Calculated properties

Task: estimate the r2SCAN meta-GGA result for NiI in Fm-3m, cubic.
Answer: e-ph coupling constant 0.445 and electronic mean free path ℓ at 300 K 5.402 nm

Q: What does r2SCAN meta-GGA give for fcc Ir in Fm-3m, cubic (shear strain of +4.5% between the [001] and [110] directions)?
A: The e-ph coupling constant is 0.463 and the electronic mean free path ℓ at 300 K is 7.909 nm.
When unstrained Ir (Fm-3m) is measured, the electron–phonon coupling constant is 0.33 (by McMillan's formula, from Tc and Debye temperature, assuming mu* = 0.13).

Task: estimate the r2SCAN meta-GGA result for fluorite-type PtSn2 in Fm-3m.
Answer: e-ph coupling constant 0.345 and electronic mean free path ℓ at 300 K 13.97 nm

Task: estimate the DFT (PBEsol) result for TiAl3 in Cmmm, orthorhombic (same cell size and shape as CuAl3).
Answer: e-ph coupling constant 0.299 and electronic mean free path ℓ at 300 K 10.80 nm

Task: estimate the DFT (PBEsol) result for NbW in Pm-3m, cubic (1/1 superlattice).
Answer: e-ph coupling constant 0.258 and electronic mean free path ℓ at 300 K 17.64 nm

Q: What does r2SCAN meta-GGA give for Pd in Fm-3m?
A: The e-ph coupling constant is 0.394 and the electronic mean free path ℓ at 300 K is 7.810 nm.

Task: estimate the DFT (PBEsol) result for Li in Fm-3m, cubic ((110)-plane biaxial strain: +3.6%, cell clamped out of plane).
Answer: e-ph coupling constant 0.348 and electronic mean free path ℓ at 300 K 11.67 nm
Measurements on unstrained Li (phase not stated) find an electron–phonon coupling constant of 0.41 (empirical, from tunnelling, Tc and specific heat).

Q: What does r2SCAN meta-GGA give for fcc Al (under biaxial strain of +1% in the (110) plane) (remark: doubtful: the k-mesh, or the interpolation on it, may be too coarse)?
A: The e-ph coupling constant is 0.392 and the electronic mean free path ℓ at 300 K is 25.65 nm.
As measured, unstrained Al (Fm-3m) has an electron–phonon coupling constant of 0.38 (by McMillan's formula).

Q: What does r2SCAN meta-GGA give for fluorite-type LuH2 (under 8 GPa pressure)?
A: The e-ph coupling constant is 0.307 and the electronic mean free path ℓ at 300 K is 11.25 nm.

Task: estimate the r2SCAN meta-GGA result for B1 ScSe (remark: doubtful).
Answer: e-ph coupling constant 2.253 and electronic mean free path ℓ at 300 K 1.435 nm

Task: estimate the DFT (PBEsol) result for hcp Ba.
Answer: e-ph coupling constant 0.396 and electronic mean free path ℓ at 300 K 4.491 nm

Q: What does DFT (PBEsol) give for In in I4/mmm (+0.5% biaxial strain in the (110) plane)?
A: The e-ph coupling constant is 0.937 and the electronic mean free path ℓ at 300 K is 9.304 nm.
Measurements on unstrained In (I4/mmm) find an electron–phonon coupling constant of 0.805 (tunnelling).

Task: estimate the r2SCAN meta-GGA result for Nb in Im-3m (remark: doubtful).
Answer: e-ph coupling constant 1.576
In the lab, Nb (Im-3m) shows an electron–phonon coupling constant of 1.01 (tunnelling).

Q: What does r2SCAN meta-GGA give for δ-HfN?
A: The e-ph coupling constant is 0.969 and the electronic mean free path ℓ at 300 K is 4.324 nm.

Q: What does DFT (PBEsol) give for AlB2-type ZrB2 (under biaxial strain of +1% in the (10-10) plane)?
A: The e-ph coupling constant is 0.118 and the electronic mean free path ℓ at 300 K is 47.81 nm.

Task: estimate the r2SCAN meta-GGA result for TaP in P63/mmc, hexagonal (same cell size and shape as VP) (remark: doubtful).
Answer: e-ph coupling constant 0.288

Task: estimate the DFT (PBEsol) result for RuB2-type OsB2.
Answer: e-ph coupling constant 0.465 and electronic mean free path ℓ at 300 K 6.718 nm
In experiments on OsB2 (Pmmn), the electron–phonon coupling constant is 0.5 (by McMillan's formula, inverted McMillan formula).

Task: estimate the DFT (PBEsol) result for bcc Na.
Answer: e-ph coupling constant 0.182 and electronic mean free path ℓ at 300 K 38.89 nm
Experiment gives it an electron–phonon coupling constant of 0.16 (recommended thermodynamic lambda).

Q: What does DFT (PBEsol) give for RuW2MoC4 in Pmm2, orthorhombic (same cell size and shape as TaW2MoC4)?
A: The e-ph coupling constant is 0.398 and the electronic mean free path ℓ at 300 K is 5.882 nm.

Q: What does DFT (PBEsol) give for famatinite (Cu3SbS4) (shear strain of +1.5% between the [110] and [001] directions) (remark: doubtful)?
A: The e-ph coupling constant is 0.261 and the electronic mean free path ℓ at 300 K is 6.616 nm.

Q: What does r2SCAN meta-GGA give for Nb3Ir in Pm-3n, cubic (same cell size and shape as Nb3Au)?
A: The e-ph coupling constant is 0.406 and the electronic mean free path ℓ at 300 K is 6.033 nm.

Q: What does r2SCAN meta-GGA give for CsCl-type CaPd in Pm-3m, cubic?
A: The e-ph coupling constant is 0.138 and the electronic mean free path ℓ at 300 K is 24.40 nm.

Task: estimate the DFT (PBEsol) result for CaF2-type PtGa2 (under biaxial strain of -2% in the (110) plane).
Answer: e-ph coupling constant 0.688 and electronic mean free path ℓ at 300 K 7.544 nm